DFT results

At the vdW-DF2 level, calcium nitride chloride (R-3m) shows a frequency of the lowest Γ-point optical mode (negative values denote imaginary frequencies) of 122.9 1/cm.

At the r²SCAN level, rock-salt ScS (Fm-3m) (+1% biaxial strain in the (111) plane) shows a frequency of the lowest Γ-point optical mode (negative values denote imaginary frequencies) of 308.8 1/cm, a basal-plane resistivity due to electron-phonon scattering at 300 K of 38.31 μΩ·cm, a ρc (phonon-limited, 300 K) of 38.27 μΩ·cm, an electron-phonon interaction constant lambda of 0.986 and an electron MFP at 300 K of 2.390 nm. Experiment gives unstrained ScS (Fm-3m) a resistivity of 20 μΩ cm (300 K). Experiment gives unstrained ScS (rocksalt, Fm-3m) an electron–phonon coupling constant of 0.61 (ceramic, by McMillan's formula, specific heat with McMillan formula).

According to PBEsol, Lu (P63/mmc) (+2% biaxial strain in the (0001) plane) has a frequency of the lowest Γ-point optical mode (negative values denote imaginary frequencies) of 74.89 1/cm, a basal-plane resistivity due to electron-phonon scattering at 300 K of 52.84 μΩ·cm, a ρc (phonon-limited, 300 K) of 22.72 μΩ·cm, an electron-phonon interaction constant lambda of 0.527 and an electron MFP at 300 K of 2.911 nm. When unstrained Lu (P63/mmc) is measured, the resistivity is 76.6 μΩ cm (in the basal plane, 295 K, handbook value), the resistivity is 34.7 μΩ cm (along c, 295 K, handbook value) and the electron–phonon coupling constant is 0.31.

According to PBE, LaTi2S4I (P4/mmm) has a frequency of the lowest Γ-point optical mode (negative values denote imaginary frequencies) of 38.00 1/cm.

At the r²SCAN level, ZnIn2 (Fm-3m) shows a frequency of the lowest Γ-point optical mode (negative values denote imaginary frequencies) of 100.9 1/cm, an electron-phonon interaction constant lambda of 0.568 and an electron MFP at 300 K of 11.27 nm.

At the PBEsol level, Ruddlesden-Popper dibarium stannate (I4/mmm) (uniaxially strained by -0.8% along [001]) shows a frequency of the lowest Γ-point optical mode (negative values denote imaginary frequencies) of 87.09 1/cm, a mean κ_lat (T = 300 K) of 4.459 W/m·K, an in-plane (⊥ c) lattice thermal conductivity at 300 K of 4.647 W/m·K, a κL,c(300 K) of 4.083 W/m·K and a mean κ_lat of the monoisotopic crystal at T = 300 K of 4.476 W/m·K.

According to PBEsol, Ta2Ag (P-3m1) has a frequency of the lowest Γ-point optical mode (negative values denote imaginary frequencies) of -29.48 1/cm.

According to PBEsol, CaMg2Bi2 (P-3m1) has a frequency of the lowest Γ-point optical mode (negative values denote imaginary frequencies) of 57.81 1/cm, a mean κ_lat (T = 300 K) of 3.833 W/m·K, an in-plane (⊥ c) lattice thermal conductivity at 300 K of 3.747 W/m·K, a κL,c(300 K) of 4.005 W/m·K and a mean κ_lat of the monoisotopic crystal at T = 300 K of 3.851 W/m·K. In experiments on it, the thermal conductivity is 2.9 W/(m K) (polycrystal, 302 K, less the electrons' part) and the thermal conductivity is 2.91 W/(m K) (polycrystal, 295 K, less the electrons' part, measured total less Wiedemann-Franz electronic part).

At the MACE-MPA-0 (machine-learned potential) level, Cr2NF (R-3m) shows a frequency of the lowest Γ-point optical mode (negative values denote imaginary frequencies) of -124.7 1/cm.

According to EAM (force field), TiMo3 (Cmmm) has a frequency of the lowest Γ-point optical mode (negative values denote imaginary frequencies) of 102.5 1/cm.

According to PET-OMAD-S (machine-learned potential), hexagonal ReB2 (P63/mmc) has a frequency of the lowest Γ-point optical mode (negative values denote imaginary frequencies) of 146.7 1/cm.

According to PBEsol, Cu2RhPt (I4/mmm) has a frequency of the lowest Γ-point optical mode (negative values denote imaginary frequencies) of 111.9 1/cm.

At the MACE-MPA-0 (machine-learned potential) level, cubic lithium iodide (under uniaxial strain of +2% in the [001] direction, other dimensions fixed) shows a frequency of the lowest Γ-point optical mode (negative values denote imaginary frequencies) of -28.25 1/cm.

At the PBEsol level, Ga2AlP3 (P3m1) shows a frequency of the lowest Γ-point optical mode (negative values denote imaginary frequencies) of 70.55 1/cm, a mean κ_lat (T = 300 K) of 49.77 W/m·K, an in-plane (⊥ c) lattice thermal conductivity at 300 K of 54.61 W/m·K, a κL,c(300 K) of 40.08 W/m·K and a mean κ_lat of the monoisotopic crystal at T = 300 K of 51.34 W/m·K.

At the MEAM (force field) level, rock-salt columbium carbide (uniaxially strained by +2.4% along [110]) shows a frequency of the lowest Γ-point optical mode (negative values denote imaginary frequencies) of 498.4 1/cm.

According to Stillinger-Weber (force field), HgZn2Se2Te (P3m1) has a frequency of the lowest Γ-point optical mode (negative values denote imaginary frequencies) of 40.75 1/cm.